compound & symmetry & case & theory & remark & result & experiment \\
\hline
Rb2NaAlCl6 & Fm-3m & - & time-dependent LDA & - & main peak of electron energy loss by TDDFT 22.1 eV & - \\
Eu₃(BO₃)(PO₄) & R3m, No. 160 & - & r2SCAN+rVV10 & - & density 6.40 g/cm³; energy above competing phases 58 meV/atom; cohesive energy 6.18 eV/atom; states at Fermi level 0.11 per eV per atom & - \\
Th3C2Te & P-3m1 & wavelength: 633, thickness: 10 & PBEsol & - & least plasma energy over polarisations 0.87 eV; ratio of the second-greatest to the greatest of the three principal plasma energies 1; reflectance at 633 nm 37 %; plasmonic quality −ε1/ε2 at 633 nm 0.00; lightness L* 69; redness a* -4 & - \\
Nb₄O₅ & Cmmm, No. 65 & - & PBE & - & formation energy -2.18 eV/atom & - \\
Zn₂SnAs₂ & P3̄m1, No. 164 & - & r²SCAN & - & formation energy -0.11 eV/atom & - \\
TiW₃ & P4/mmm, No. 123 & - & PBE & - & density of states within about 0.2 eV of the Fermi level 0.680 states/eV per atom; mean Fermi velocity 6.059 10⁵ m/s & - \\
Yb3CdIn2 & P-3m1 & - & r²SCAN & - & density 8.94 g/cm³; energy above competing phases 4 meV/atom; cohesive energy 2.55 eV/atom; states at Fermi level 0.96 per eV per atom & - \\
Cu₃InGa₂O₆ & C2/m, No. 12 & - & PBEsol & doubtful & static dielectric constant 10.0 & - \\
hcp yttrium & P6₃/mmc, No. 194 & - & LDA & - & lowest optical phonon at the zone centre (negative if imaginary) 86.31 cm⁻¹ & - \\
molybdenum & Im3̄m, No. 229 & at 7.5 GPa & vdW-DF-C09 & - & theoretical band gap 0.00 eV & Mo (Im-3m) at ambient pressure: band gap = 0 eV (a metal, no gap) \\
K₃Cu₃P₂ & Cmcm, No. 63 & - & r2SCAN, of the electrons alone, at long wavelengths & - & birefringence 0.304; refractive index 2.529 & - \\
MnTcO₃ & R3c, No. 161 & j: 0.35, double counting: following, kelvin: 600 & PBEsol+DMFT at 600 K with J = 0.35 eV & - & magnetic ions' share of the states at the poorer edge of the gap by DMFT, taken as 0 if there is no gap or a wide band sets it 67 % & - \\
Ti₂SnGeO₈ & Cmm2, No. 35 & constrained to the Si₂SnGeO₈ lattice & LDA & - & hole mass (harmonic mean over directions) 1.446 m_e & - \\
TlCdO₂Cl & Pmmn, No. 59 & - & rev-vdW-DF2 & - & density 6.61 g/cm³; energy above competing phases 99 meV/atom & - \\
GdAg₄Zn & F4̄3m, No. 216 & - & r²SCAN & - & density 9.28 g/cm³; energy above competing phases 94 meV/atom; cohesive energy 2.93 eV/atom; states at Fermi level 0.42 per eV per atom & - \\
lanthanum arsenide & P6₃/mmc, No. 194 & wurtzite-type initial configuration & HSE06+D3(BJ)+SOC & - & theoretical band gap 0.47 eV & - \\
Lu₂InC & P6₃/mmc, No. 194 & wavelength: 633, thickness: 10 & PBEsol, from the optical spectrum & - & plasma energy of the free electrons 3.57 eV & - \\
VWN2 & P-6m2 & - & MACE-MPA-0 (machine-learned potential) & - & shear modulus (Hill average) 152.2 GPa; Young's modulus (Hill average) 399.8 GPa; elastic constant C11 644.6 GPa; elastic constant C12 302.2 GPa; elastic constant C13 190.7 GPa; elastic constant C33 578.5 GPa & - \\
Rb6ZnTe4 & P63mc & - & r2SCAN+rVV10 & - & density 3.87 g/cm³; energy above competing phases -7 meV/atom; cohesive energy 2.65 eV/atom & - \\
Sr₂PtSiC₆ & P6̄m2, No. 187 & wavelength: 633, thickness: 10 & PBEsol, from the optical spectrum & - & plasma energy of the free electrons 4.12 eV & - \\
wurtzite indium(III) nitride & - & +0.5% [0001] uniaxial strain & PBEsol & - & volume 15.6 Å³/atom & unstrained InN (P63mc): volume = 15.39 Å³/atom (diffraction) \\
Ge3TeI2Br2 & Cm & - & r2SCAN+rVV10 & - & volume 31.2 Å³/atom & - \\
AcMn₇O₁₂ & Im3̄, No. 204 & - & r²SCAN & - & largest atomic moment 3.42 μB; magnetisation 1.55 T; size of the spin polarisation at Fermi level 100 %; lead of parallel spins over the best other order 52 meV per magnetic atom & - \\
manganese difluoride & P2₁/c, No. 14 & - & r2SCAN+U & - & theoretical least direct gap 4.05 eV & MnF2 (rutile, P42/mnm): band gap = 9.0 eV \\